Computed values

* ordered Rb0.5Na0.5CrO2 in R-3m, rhombohedral: r2SCAN+U density 4.96 g/cm³, energy above competing phases 22 meV/atom
* CN2VZr2 in P3m1, trigonal: PET-MAD-S 1.6 (machine-learned potential) lowest optical phonon at the zone centre (negative if imaginary) 130.2 cm⁻¹
* CaWO4 (calcium tungstate) in I41/a, tetragonal: HSE06 calculated least direct gap 5.70 eV
* MoGe in P-6m2: revPBE density of states within about 0.2 eV of the Fermi level 0.380 states/eV per atom, mean Fermi velocity 4.108 10⁵ m/s, Drude plasma energy (mean over directions) 3.220 eV, Drude plasma energy (in the basal plane) 2.788 eV, Drude plasma energy (along c) 3.945 eV, resistivity times mean free path, ρλ (mean over directions) 20.04 10⁻¹⁶ Ω m²
* Er4ReHO3(C2O4)2(HPO3)3·8H2O in P1, triclinic: HSE06 (remark: 4f levels left out) calculated band gap 2.40 eV
* cubic perovskite BRh3Y: PBEsol density of states within about 0.2 eV of the Fermi level 0.684 states/eV per atom, shear modulus (Hill average) 97.04 GPa, Young's modulus (Hill average) 251.1 GPa, elastic constant C11 384.3 GPa, elastic constant C12 112.2 GPa, elastic constant C44 77.19 GPa
* Be4CuZn in F-43m: r2SCAN+D3(BJ) density of states within about 0.2 eV of the Fermi level 0.147 states/eV per atom
* ordered Sc0.5In0.5N in R3m, rhombohedral: PBE lowest optical phonon at the zone centre (negative if imaginary) 108.5 cm⁻¹
* Rb3LuGe3O9 in Pnma: r2SCAN volume 18.0 Å³ per atom
* BGaO5Zn2 in Pbam, orthorhombic: an optimally tuned hybrid with spin-orbit coupling calculated band gap 5.30 eV
* Y3Pd2Pt4In3 in I4/mmm: r2SCAN, from the optical spectrum plasma energy of the free electrons 5.71 eV
* AlBPSb in P3m1, trigonal, under 12 GPa: PBEsol lowest optical phonon at the zone centre (negative if imaginary) 59.07 cm⁻¹, mean lattice thermal conductivity at 300 K 57.81 W/(m K), lattice thermal conductivity across the c axis at 300 K 69.37 W/(m K), lattice thermal conductivity along the c axis at 300 K 34.70 W/(m K), mean lattice thermal conductivity at 300 K with a single isotope of each element 59.54 W/(m K)
* HfSiO4 in I41/amd: PBEsol lowest optical phonon at the zone centre (negative if imaginary) 135.6 cm⁻¹, mean lattice thermal conductivity at 300 K 19.08 W/(m K), lattice thermal conductivity across the c axis at 300 K 18.47 W/(m K), lattice thermal conductivity along the c axis at 300 K 20.30 W/(m K), mean lattice thermal conductivity at 300 K with a single isotope of each element 19.20 W/(m K) [expt.: thermal conductivity 11 W/(m K) (polycrystal, 295 K), thermal conductivity 13.3 W/(m K) (polycrystal, 97.6% dense, 303 K, laser flash and hot disk)]
* I4Ir2Te in P-1, triclinic: r2SCAN+D4 volume 31.3 Å³ per atom
* K2GeBr6 in Fm-3m: r2SCAN density 3.71 g/cm³, energy above competing phases 60 meV/atom, cohesive energy 2.72 eV/atom
* CaMg2Sb2 in P-3m1, trigonal, same cell size and shape as CaMg2Bi2: RPBE lowest optical phonon at the zone centre (negative if imaginary) 71.38 cm⁻¹
* Na2SnSe3 in Cmc21: DD-RSH-CAM with spin-orbit coupling calculated excess of the least direct gap over the band gap by DD-RSH-CAM 0.00 eV
* CaGaSiH in P3m1: PBE net moment 0.00 μB per atom
* Mg2SiO4 (magnesium orthosilicate) in Fd-3m, cubic: PBEsol volume 9.4 Å³ per atom [expt.: volume 9.36 Å³/atom (diffraction)]
* Na2NiSiO4 in Pc: r2SCAN+U density 3.25 g/cm³, energy above competing phases 69 meV/atom
* Rb2GeTe2Se in C2/m: r2SCAN+rVV10 volume 38.5 Å³ per atom
* Ru2CuAl in Fm-3m: PBEsol energy of formation -0.06 eV per atom
* AlCdCl4 in P-1, triclinic: r2SCAN+rVV10 lowest optical vibration at Γ 24 cm⁻¹, highest vibration at Γ, with the longitudinal shift 536 cm⁻¹
* CdGeI4 in C2/m, monoclinic: r2SCAN+D4 net moment 0.00 μB per atom
* Na3PS4 in I-43m: HSE06 calculated band gap 3.39 eV [expt.: Na3PS4 (P-421c): band gap 4.05 eV (powder, UV-vis diffuse reflectance)]
* SrGaSnH in P3m1, +1.6% biaxial strain in the (0001) plane: PBEsol elastic Debye temperature 289.0 K
* AcSe2Tl in I41/amd, tetragonal: r2SCANh net moment 0.00 μB per atom
* FePtMn2 in F-43m: SevenNet-0 (machine-learned potential) bulk modulus 144 GPa
* Tm2Ag4Zn3 in C2/m: r2SCAN (remark: 4f levels left out) calculated band gap 0.00 eV
* FLi4N in C2/c, monoclinic: r2SCAN volume 9.5 Å³ per atom
* graphite (carbon) in P63/mmc, hexagonal: rev-vdW-DF2 shear modulus (Hill average) 114.2 GPa, Young's modulus (Hill average) 276.7 GPa, elastic constant C11 1058 GPa, elastic constant C12 192.1 GPa, elastic constant C13 -4.62 GPa, elastic constant C33 42.27 GPa [expt.: shear modulus 9.7 GPa (graphite, polycrystal, 298 K, isotropic graphite, extrapolated to zero porosity), Young's modulus 1000 GPa (graphite, single crystal, whisker, tensile along whisker axis), C11 1109 GPa (single crystal, 300 K), C12 180 GPa (graphite, single crystal, 293 K), C13 15 GPa (graphite, velocity of sound), C33 36.5 GPa (graphite, 298 K, highly ordered pyrolytic graphite, in air)]
* ordered MgAgSb0.5As0.5 in P-4m2, tetragonal: PBEsol density of states within about 0.4 eV of the Fermi level 0.145 states/eV per atom, shear modulus (Hill average) 14.92 GPa, Young's modulus (Hill average) 41.83 GPa, highest zone-centre vibration of the computed cell 232.6 cm⁻¹, energy of mixing from MgAgSb and MgAgAs in the F-43m structure 11.86 meV/atom, Poisson's ratio (Hill average) 0.402